According to DFT-r2SCAN, BaLa2MgO5 in I4/mcm has an ε_inf of 4.23, a lowest optical phonon frequency at Γ of 70 cm^-1, a maximum phonon frequency ω_max at Γ (with NAC) of 683 cm^-1 and an average frequency ω_avg of the polar lattice vibrations of 142 cm^-1.
At the DFT-HSE06 level, RbKTe2 in P-62m shows a calculated electronic band gap of 1.15 eV.
According to r2SCAN+rVV10, scandium trifluoride in Cmmm has a calculated electronic band gap of 7.04 eV.
According to r2SCAN+rVV10, GdOI2 in C2/m has a net spin moment of 0.00 μB/atom.
At the DFT-r2SCAN level, V2Os3Si in P-3m1 shows a maximum magnetic moment on an individual atom of 0.55 Bohr magnetons, a net magnetization of 0.00 T, an abs((N_↑ − N_↓)/(N_↑ + N_↓)) at EF of 0.0 % and an energy of the lowest non-ferromagnetic order relative to the ferromagnetic state of -13 meV per magnetic atom.
According to DFT-r2SCAN, RbDy2CuSe4 in Cmcm has an E_f of -1.76 eV/atom.
At the GW (G0W0 from PBE) level, B3 aluminium phosphide shows a calculated electronic band gap of 2.36 eV. Measurements on it find a band gap of 2.42 eV (zincblende, 300 K, indirect).
At the r2SCAN+U level, trimanganese tellurate in R-3 shows a crystal density of 5.28 g/cm³. In experiments on it, the density is 5.19 g/cm³ (Mg3TeO6 type, pycnometry).
According to DFT-HSE06, ZnInGaO4 in P2/m has a calculated electronic band gap of 3.02 eV. Experiment gives ZnInGaO4 (R-3m) a band gap of 3.5 eV (single crystal).
According to DFT-r2SCAN, rubidium lanthanum tantalate in P4/mmm (remark: without LO-TO splitting) has a highest phonon wavenumber at q = 0 (without LO–TO splitting) of 930 cm^-1.
According to isotropic Eliashberg theory in PBEsol, Ti2InN MAX phase has an isotropic Eliashberg Tc of 0.5 K. In the lab, Ti2InN (P63/mmc) shows a superconducting temperature of 7.5 K.
At the LDA (VWN) level, WMoSe2Te2 in P-6m2 (biaxial ε∥ = +2.4%, (0001) plane) (remark: doubtful: it includes the strain energy of another functional's geometry) shows an energy relative to the unstrained structure of 22.35 meV atom⁻¹.
According to DFT-r2SCAN, aluminium nitride in F-43m (biaxial ε∥ = -1.6%, (001) plane) has a low-frequency dielectric constant of 7.9. Measurements on AlN (F-43m) find a static permittivity of 8.07 (film, from the ellipsometric dielectric function).
At the PBE+D3(BJ)+SOC level, a nanosheet of β-gallium(II) selenide (3L) shows a calculated electronic band gap of 1.29 eV. In experiments on GaSe (P63/mmc), the optical gap is 3.3 eV (nanostructure, 1 layer, cathodoluminescence).
According to r2SCAN+U, Ac2CoMoO6 in P-1 has a calculated minimum direct band gap of 1.45 eV.
At the r2SCAN+rVV10 level, lithium tetrafluoroberyllate in I-42m shows an average volume per atom of 10.5 Å³/atom. Experimentally, Li2BeF4 (R-3) has a volume of 10.82 Å³/atom (diffraction).
At the DFT (LDA) level, Ti2Ga in P6_3/mmc (-4.5% (0001) biaxial strain, out-of-plane dimension fixed) shows a calculated electronic band gap of 0.00 eV.
At the DFT-HSE06 level, Rb2Hg3Sn2F12 in C2/m shows a calculated minimum direct band gap of 3.24 eV.
According to VASP (PBEsol with hybrid band edges), ZnTe grown in a hydrogen ambient (10^0 bar, 1000 °C, anion share 0.75) with P at a doping level of 10^17.25 cm⁻³ and given a post-growth anneal at 400 °C (remark: in holes, at the solubility limit) has a doping limit in cm⁻³ (log10) of 18.95.
According to r2SCAN+rVV10, Cs2HBr in Pmma has a crystal density of 4.26 g/cm³, a formation energy ΔEcp relative to the most competing phases of 31 meV atom⁻¹ and an E_coh of 2.49 eV/atom.
At the r2SCAN+D4 level, LaHI2 in P6_3/mmc shows an average volume per atom of 30.5 Å³/atom.
According to DFT-r2SCAN, the (010) surface of ZnBe2O3 in Imm2 has an E_vac − E_VBM of 6.73 eV.
At the the learned potential PET-MAD, at its own relaxed structure and not DFT's level, calcium monoaluminate in Fd-3m shows a volume after relaxation with a machine-learning potential only of 10.75 Å³/atom, a MLIP formation energy of the MLIP-relaxed structure of -3.185 eV/atom and an energy above hull (E_hull) from relaxation with only a machine learning interatomic potential of 136 meV atom⁻¹.
According to DFT-r2SCAN, Ca5Ga6As2 in R-3m has a net spin moment of 0.00 μB/atom.